Simulation summary

| Crystal | Space group | System | lab value | Theory | Remark | Result |
|---|---|---|---|---|---|---|
| Lu2CI2 | P-3m1 | - | - | r²SCAN+rVV10 | - | effective hole mass parallel to the ab plane 0.45 m_e; effective hole mass along the crystallographic c axis 3.2 m_e |
| Gd3RuO7 | Cmc21 | - | - | Boltzmann equation in r²SCAN | - | mode-averaged phonon linewidth normalized by frequency at room temperature with the r2SCAN meta-GGA 4.6 % |
| BaPtIn2Ge | I4mm | - | - | r²SCAN | - | Bader volume averaged over Ba sites 26.3 Å^3; Bader volume averaged over Pt sites 28.0 Å^3; Bader volume averaged over In sites 22.7 Å^3; Bader volume averaged over Ge sites 25.4 Å^3 |
| AlCm3S6 | Cmc21 | - | - | r²SCAN | - | Cm spin moment magnitude (with SOC) 6.51 μ_B |
| C12H16Cl5N2Sb | P-1 | - | - | r²SCAN+rVV10 | - | ΔH_f -0.30 eV/atom |
| P-43m Cu3NbS4(110) on Pnma GdGaO3(001) | - | - | - | r²SCAN+rVV10 | - | shortest nearest-neighbour distance across the interface 1.91 Å |
| Ba3Fe2MoO9 | P-3m1 | - | Ba3Fe2MoO9 (hexagonal perovskite, P63/mmc): Néel temperature = 160 K | r²SCAN | - | Néel temperature 466 K; magnetic transition temperature from mean-field theory (MFT) 938 K; θ_CW -947 K; magnon band width 103 meV; spin-wave velocity along the fastest direction 38 km s⁻¹; min. magnon speed 16 km s⁻¹ |
| LiAg2AlF6 | Fm-3m | - | - | r²SCAN | - | E_above_hull 0.0 meV per atom; E_coh 4.30 eV/atom; theoretical density 5.45 g/cm³ |
| SnMoS3Se | C2/m | 2D slab, 1L nanosheet | - | rVV10 | - | cleavage energy E_cl 0.43 J/m^2 |
| tungsten hemicarbide (W2C) | Pbcn | - | - | MS2 | - | density of electronic states g(E) within roughly 0.4 eV on either side of the Fermi level 0.473 states/eV per atom |
| cerous bromide (CeBr3) | P63/m | - | CeBr3 (P63/m): optical gap = 3.6 eV (film, lowest absorption peak) | MS0 | - | computed E_gap 0.77 eV |
| SrLaMnTaO6 | Pc | - | - | r²SCAN+U | - | spacing between the uppermost valence band and the next one of like spin 0.00 eV |
| bromobenzeneboronic acid (C6H6BBrO2) | P-1 | - | - | r²SCAN + spin-orbit coupling | - | spin-splitting energy ΔE (VB) 0.00 meV; VB spin-splitting coefficient α 0.00 eV Å; conduction-band spin splitting 0.00 meV; spin-splitting strength α in the conduction band 0.00 eV Å |
| ZrNi3Si2 | P6/mmm | - | - | r²SCAN | - | Ni–Si nearest-neighbor distance 2.31 Å; Zr–Si nearest-neighbor distance 2.87 Å |
| TiMnCoGe | F-43m | - | - | r²SCAN | - | ΔE(VB1–VB2) 0.00 eV |
| TcH2Br6 | C2/c | - | - | r²SCAN+rVV10 | - | largest local spin moment inside an integration sphere 1.99 μ_B |
| La3CoO6 | Cmc21 | - | - | r²SCAN+U | - | one-dimensional rms displacement of La atoms at 0 K 0.033 Å; one-dimensional rms displacement of Co atoms at 0 K 0.040 Å; one-dimensional rms displacement of O atoms at 0 K 0.060 Å |
| CdZnTe2 | I-42d | lithium substituting for zinc | - | r²SCAN+rVV10 with HSE06 band edges | - | (0/−) defect level above the top of the valence band 0.05 eV; (0/−) defect level below the bottom of the conduction band 1.83 eV |
| GeSb4S7 | P-3m1 | - | - | r²SCAN+rVV10 | - | second-order elastic constant C11 104 GPa; second-order elastic constant C12 30.6 GPa; second-order elastic constant C13 19.2 GPa; second-order elastic constant C33 41.3 GPa; second-order elastic constant C44 19.1 GPa; second-order elastic constant C14 8.4 GPa |
| Y3Cu2Zn7 | R-3m | - | - | r²SCAN | metallic, and in good metals electrons carry most of the heat | Pugh ratio (K/G) 2.11; P-wave velocity V_P 4.55 km s⁻¹; shear-wave speed c_s 2.46 km s⁻¹; average speed of sound 2.74 km s⁻¹; θ_D 316 K; theoretical minimum κ_L 0.79 W m-1 K-1 |
| amorphous Fe71B29 | - | - | - | r²SCAN | a learned potential made the glass; this method failed its lab check | phononic thermal conductivity k_ph at room temperature 0.86 W m-1 K-1 |
| Ba2CuSi2O7 | P-421m | Ba(3d5/2) photoemission peak | - | HSE | - | VBM-referenced binding energy (BE) 773.39 eV |
| γ-copper monoiodide | F-43m | - | volume = 29.08 Å³/atom (diffraction) | r²SCAN+rVV10 | - | V/N 26.7 Å^3/atom |
| elemental silicon (Si) | C2/m | ε_biax = +3.6% in the (010) plane | unstrained Si (diamond-type): band gap = 1.1 eV (indirect) | DD-r²SCANH | - | computed E_gap 1.22 eV |